Calculated properties

With GGA-PBEsol, we obtain for Ba2SrTi3O9 [Cm] (+4.5% shear strain between [001] and [100]) an energy difference ΔE with respect to the unstrained lattice of 7.300 meV per atom and a shear stress component of 4.566 GPa.

Calculations on a neutral zinc vacancy (V_Zn) in tetragonal ordered ZnTe0.25Se0.5S0.25 [I-42m] (in the zinc-rich limit) with r²SCAN yield a net moment change of 0.0 μB.

Calculations on B vacancy in LuBi(BO3)2 [R-3] with r2SCAN with HSE06 band edges yield an E(0/−1) - E_VBM of 1.47 eV, an E_CBM - E(0/−1) of 3.77 eV, an E(−1/−3) - E_VBM of 1.80 eV and an E_CBM - E(−1/−3) of 3.45 eV.

Calculations on tetragonal Co3Ga4V [P4/mmm] with HSE06 yield a heat of formation of -0.1 eV atom⁻¹.

Calculations on cubic Pt3Sb4Zr3 [I-43d] with r²SCAN yield a ΔE_hull of 64 meV per atom, an atomisation energy per atom of 5.34 eV atom⁻¹, a density of 10.61 g/cm³ and a formation enthalpy with spin-orbit coupling of -0.893 eV atom⁻¹.

Calculations on AgInS2(110) (I-42d)/CdSiAs2(110) (I-42d), lattice match 3 with r2SCAN+rVV10 (remark: this method missed its lab check) yield a valence band offset (film relative to the substrate) of -0.55 eV and a conduction band offset (film relative to the substrate) of -0.87 eV.

With r2SCAN+rVV10 with HSE06 band edges, we obtain for Mo vacancy in WMoS4 [P-3m1] a 300 K emission peak width (FWHM) for capture of a CBM electron by the -1 charge state of 0.24 eV.

With r2SCAN with HSE06 band edges, we obtain for an arsenic dopant on a phosphorus site (As_P) in orthorhombic Li3P7 [P212121] (at (0.03, 0.93, 0.23), Wyckoff 4a) (remark: further charges may be stable) a luminescence band width at room temperature for capture of a hole by the defect with charge -2 of 0.39 eV.

Calculations on tetragonal CoPbRh2 [I4/mmm] with GGA-PBEsol yield an incompressibility of 193 GPa.

With r2SCAN+rVV10, we obtain for PtH2I6 [C2/c] a mean Bader charge on platinum atoms of 0.09 e, a mean Bader charge on hydrogen atoms of -0.03 e and a mean Bader charge on iodine atoms of -0.01 e.

Experiment gives CaGaGe (P63/mmc) a volume of 22.31 Å³/atom (diffraction). Calculations on trigonal CaGaGe [P3m1] with rev-vdW-DF2 yield an average volume per atom of 22 Å³ per atom.

With r²SCAN, we obtain for tetragonal Ca2Ga4GePd3 [P-4m2] a partial DOS of Ca 3d states at EF per eV and Ca atom of 0.37, a partial DOS of Pd 4d states at EF per eV and Pd atom of 0.23, a partial DOS of Ga 4s states at EF per eV and Ga atom of 0.065, a partial DOS of Ga 4p states at EF per eV and Ga atom of 0.47, a partial DOS of Ge 4s states at EF per eV and Ge atom of 0.050 and a partial DOS of Ge 4p states at EF per eV and Ge atom of 0.24.

As measured, C3Mg2 (Pnnm) has a = 5.279 Å (powder X-ray diffraction, on the paper's own axes) and a density of 2.204 g/cm³ (X-ray). With r²SCAN, we obtain for orthorhombic C3Mg2 [Pnnm] a length of lattice vector a of 5.259 Å, a cell length b of 6.392 Å, a cell length c of 3.711 Å, a density of 2.253 g/cm³ and a mean nearest-neighbour distance of 1.670 Å.

With GGA-PBEsol, we obtain for cubic Ni3Ta [Pm-3n] a DOS within ~0.4 eV of EF of 0.875 states/eV per atom.

Calculations on cubic CoNiSc2 [Fm-3m] with r²SCAN yield a λ at the reflectance dip of 420 nm and a reflectivity at the bottom of the spectral dip of 39 %.

With r²SCAN, we obtain for monoclinic IrLiNd2O6 [P21/c] a frequency of the highest phonon mode of 685 cm^-1, an average phonon wavenumber of 330 cm^-1, a Debye temperature from the first moment of the phonon density of states of 632 K, a largest phonon band gap of 47 cm^-1, a zero-point vibrational energy of 61.3 meV per atom and a cV(298 K) of 0.338 J g⁻¹ K⁻¹.

With r²SCAN, we obtain for trigonal IInO6Pb [P312] a mean atoms-in-molecules (AIM) basin volume for Pb of 22.4 Å3, a mean atoms-in-molecules (AIM) basin volume for In of 12.1 Å3, a mean atoms-in-molecules (AIM) basin volume for I of 8.6 Å3 and a mean atoms-in-molecules (AIM) basin volume for O of 15.2 Å3.

Calculations on Cu3AlSe4 [I-42m] with r²SCAN yield a λ at the reflectance dip of 600 nm and a reflectivity at the bottom of the spectral dip of 3 %.

With r²SCAN, we obtain for monoclinic CGdSi2W2Y [Cm] a DOS at the Fermi level of 0.25 per eV per atom.

With PET-OMat-S (machine-learned potential), we obtain for BaPdGa [P63/mmc] a heat of formation of -0.6 eV atom⁻¹.

Calculations on hexagonal Bi3Ga3Y10(10-12) [P-62m] with r²SCAN yield a γ_surf of 1.0 J/m2.

Calculations on the hydrogen interstitial (H_i) in orthorhombic SSeSi [Cmmm] (in the growth limit that most favours this defect) with r2SCAN+rVV10 with HSE06 band edges yield a formation energy (EF = Eg/2) of 1.66 eV.

In experiments on Si2Ti (Fddd), the bulk modulus is 148.9 GPa (single crystal, Hill average of Nakamura's measured elastic constants). With r²SCAN, we obtain for C40 Si2Ti [P6222] a rate of change of the top mode's frequency with pressure of 4.3 cm-1/GPa, a Gruneisen parameter of the highest phonon mode of 1.65, a γ_min for phonon modes with ω ≥ 50 cm-1 of 0.0 and a bulk modulus of 150 GPa.

With HSEsol, we obtain for cubic AuNi4Yb [F-43m] (remark: doubtful) an average volume per atom of 14 Å³ per atom.